| compound | symmetry | case | method | remark | result | measured |
|---|---|---|---|---|---|---|
| HfMnRhPt | I$\bar{4}$m2 | - | r2SCAN meta-GGA | - | average atomic basin volume of hafnium from Bader analysis 12.3 Å^3; average atomic basin volume of manganese from Bader analysis 11.3 Å^3; average atomic basin volume of rhodium from Bader analysis 19.1 Å^3; average atomic basin volume of platinum from Bader analysis 22.1 Å^3 | - |
| Hf6IrGa2 | P-62m | at 8 GPa | DFT-LDA | - | volume per atom 17.8 Å^3/atom | - |
| CdScPuO6 | P-31c | - | r2SCAN meta-GGA | - | distance to the convex hull 53 meV atom⁻¹; cohesion energy 5.32 eV atom⁻¹; mass density 6.85 g cm⁻³; ΔH$_f$ (incl. SOC) -2.569 eV atom⁻¹ | - |
| ordered Ba$_{0.5}$Ca$_{0.5}$Ga$_2$ | Immm | - | r2SCAN meta-GGA | metallic, and in good metals electrons carry most of the heat | ratio of bulk modulus to shear modulus 1.49; longitudinal sound velocity 4.25 km/s; sound velocity v$_T$ (shear mode) 2.53 km/s; Debye sound velocity v$_D$ 2.80 km/s; Debye temperature θ$_D$ 280 K; minimum lattice thermal conductivity 0.59 W/m·K | - |
| VCu$_2$ | I4/mmm | - | r2SCAN meta-GGA | - | total magnetic moment per atom 0.00 μ_B/atom | - |
| Hg3CrO2F6 | R-3m | - | r2SCAN+U+rVV10 | - | total magnetic moment per atom 0.17 μ_B/atom | - |
| amorphous zinc-tin-oxygen (20 at.% Zn, 20 at.% Sn and 60 at.% O) | - | Cl atom occupying an O site, mean of the individual site values | HSE06 hybrid DFT | this method failed its lab check; a learned potential made the glass; only 3 of 6 sites gave a value; often metastable; the carrier often lies away from the defect | (+/0) CTL above the VBM 3.04 eV; (+/0) CTL below the CBM -0.51 eV | - |
| BaIn$_2$Sb | P4mm | - | r2SCAN+rVV10 | - | magnitude of C$_Q$(In) 99.6 MHz; highest-frequency In NQR line 16.6 MHz; Sb-site V$_{zz}$ 4.50 ×10²¹ V/m²; η$_Q$(Sb) 0.00; magnitude of C$_Q$(Sb) 59.1 MHz; highest-frequency Sb NQR line 17.7 MHz | - |
| SrCuScSe3 | P21/m | Ni on Sc's site, in the growth that favours it most | r2SCAN with HSE06 band edges | further charges may be stable | defect formation energy at mid-gap 0.58 eV | - |
| PdNi$_4$S$_8$ (001) | F$\bar{4}$3m | 9.4 Å thick layer | r2SCAN meta-GGA | - | DOS near E$_F$ (about ±0.2 eV) 0.493 states/eV per atom | - |
| Ga$_2$B$_2$NAs$_3$ | Amm2 | - | HSE06 hybrid DFT | - | formation energy per atom 0.15 eV atom⁻¹ | - |
| Ba$_3$V$_2$S$_7$ | P6$_3$ | - | r2SCAN+rVV10 | - | mass density 3.86 g cm⁻³ | - |
| Ca2GaGeN | P21/m | holes | r2SCAN + spin-orbit coupling | The undoped crystal's own electrons and holes change the coefficient by 10 μV/K or more up to 10¹⁹ per cm³ at 300 K, up to 10¹⁹ at 600 K and up to 10²⁰ at 900 K, and the second set's often at heavier doping and lower temperature too. Those values hang on the gap, and on giving electrons and holes the same relaxation time. r2SCAN usually makes a gap too narrow. HSE06 gives these bands a gap of 0.42 eV | maximum PF/τ at 600 K with a Seebeck coefficient of at least 100 μV/K in magnitude 20 ×10¹⁰ W/(m K² s) | - |
| Ni$_2$FeGe | P4/mmm | - | r2SCAN meta-GGA | - | plasma energy 1.76 eV; √⟨v_F²⟩ 2.07 ×10⁵ m/s; ρλ 36.6 ×10⁻¹⁶ Ω m²; plasma frequency along the direction where it is lowest 1.33 eV; ħω_p (max) 1.94 eV; best-axis ρλ 31.6 ×10⁻¹⁶ Ω m² | - |
| C12H6Br4 | C2/c | - | r2SCAN+rVV10 | - | calculated energy gap 3.28 eV | - |
| Sc3PdIn3Ge2 | P-62m | - | r2SCAN meta-GGA | - | mean imaginary part of the interband dielectric function from 800 to 2500 nm 22 | - |
| Eu$_2$Ir$_3$Pt | R$\bar{3}$m | - | r2SCAN+SOC | - | DOS near E$_F$ (about ±0.4 eV) 1.925 states/eV per atom; largest single-site spin moment (m$_{max}$) 6.393 Bohr magnetons; largest single-atom μ$_{orb}$ (magnitude) 0.457 Bohr magnetons | - |
| Mg$_3$Au$_4$Al$_4$ | Immm | - | r2SCAN meta-GGA | - | volume per atom 18.4 Å^3/atom | - |
| full-Heusler Fe$_2$TaGa | - | - | r2SCAN + spin-orbit coupling | - | iron orbital moment m$_{orb}$ for S ∥ c 0.075 Bohr magnetons | - |
| Ti$_3$VC$_4$ | I4/mmm | - | r2SCAN meta-GGA | - | plasma energy 4.36 eV; √⟨v_F²⟩ 4.96 ×10⁵ m/s; ρλ 13.1 ×10⁻¹⁶ Ω m²; plasma frequency along the direction where it is lowest 4.32 eV; ħω_p (max) 4.45 eV; best-axis ρλ 12.2 ×10⁻¹⁶ Ω m² | - |
| Tm$_4$O$_4$(BO$_3$)Cl | P2$_1$/c | O vacancy, atomic position 4e: 0.08, 0.62, 0.59 | r2SCAN with HSE06 band edges | further charges may be stable | zero-phonon transition energy for hole capture by the q = +1 defect 3.99 eV; lattice relaxation energy for hole capture by the +1 charge state 1.41 eV; avg. phonon energy (h⁺ capture at q = +1) 45 meV; Huang–Rhys factor S (lower bound, hole capture, q = +1) 31.7; classical nonradiative hole-trapping barrier (defect charge +1 before capture) 1.17 eV; PL peak position for radiative hole capture by the +1 charge state 2.57 eV | - |
| F$\bar{4}$3m AlSb (111)B/R$\bar{3}$m Bi$_2$Te$_2$Se (0001) | - | - | r2SCAN+rVV10 | - | work of separation (WoS) 0.42 J/m²; shortest film–substrate distance 3.05 Å | - |
| NaPb$_2$MoF$_8$ | P2/m | - | r2SCAN+U | - | Na-site V$_{zz}$ -1.96 ×10²¹ V/m²; η$_Q$(Na) 0.43; magnitude of C$_Q$(Na) 4.93 MHz; highest-frequency Na NQR line 2.54 MHz; Pb-site V$_{zz}$ 16.8 ×10²¹ V/m²; η$_Q$(Pb) 0.74 | - |
| ZnRh$_3$ | P$\bar{6}$m2 | - | AM05 | - | calculated energy gap 0.00 eV | - |
| V2WAl | P4/mmm | - | r2SCAN meta-GGA | - | V-3d N(E$_F$) per eV per V atom 1.09; W-5d N(E$_F$) per eV per W atom 0.36; Al-3p N(E$_F$) per eV per Al atom 0.083 | - |
| Ca$_2$Ti$_3$O$_8$ | C2/m | - | r2SCAN meta-GGA | - | wavenumber of the most intense infrared band 194 cm-1; integrated IR intensity (strongest peak) 2948 km/mol; total infrared absorption intensity 16832 km/mol; maximum polar-mode LO frequency ω$_{LO}$ 756 cm-1 | - |
| CaPbZn$_2$F$_8$ | I$\bar{4}$ | - | r2SCAN meta-GGA | - | hole effective mass in the ab plane 10 mₑ; c-axis hole mass m$_h$,c 2.3 mₑ | - |
| quartz-type AlAsO$_4$ | - | - | r2SCAN shifted to the HSE06 gap | - | real part of the refractive index at 589 nm with the electric field perpendicular to c 1.60; refractive index n$_c$ at 589 nm 1.61 | refractive index = 1.596 (alarsite, at 589 nm, in the basal plane), refractive index = 1.608 (alarsite, at 589 nm, along c) |
| Pt$_3$GeSe$_5$ | Pnma | - | r2SCAN+rVV10 | - | formation energy per atom -0.41 eV atom⁻¹ | - |
| Sr$_2$YNbO$_6$ | P2$_1$/c | - | r2SCANh | - | calculated minimum direct energy gap 4.75 eV | band gap = 3.9 eV (powder, diffuse reflectance) |
| Zn2SeS | R3m | - | r2SCAN meta-GGA | - | phonon free energy F$_{ph}$(50 K) 33 meV atom⁻¹; phonon free energy F$_{ph}$(100 K) 29 meV atom⁻¹; phonon free energy F$_{ph}$(200 K) 11 meV atom⁻¹; phonon free energy F$_{ph}$(298 K) -18 meV atom⁻¹; phonon free energy F$_{ph}$(600 K) -149 meV atom⁻¹; phonon free energy F$_{ph}$(1000 K) -382 meV atom⁻¹ | - |
| Ni$_2$GaSbO$_6$ | R3 | at a temperature of 600 K | r2SCAN+U | - | phonon thermal conductivity 6.2 W/m·K; k$_L$ (no isotope scattering) 6.2 W/m·K; lattice thermal conductivity including grain-boundary scattering (100 nm grains) 4.4 W/m·K; thermal diffusivity of the lattice 1.7 mm²/s; isochoric volumetric heat capacity 3.71 MJ/(m³ K); anharmonic linewidth/frequency (heat-capacity-weighted, %) 3.0 | - |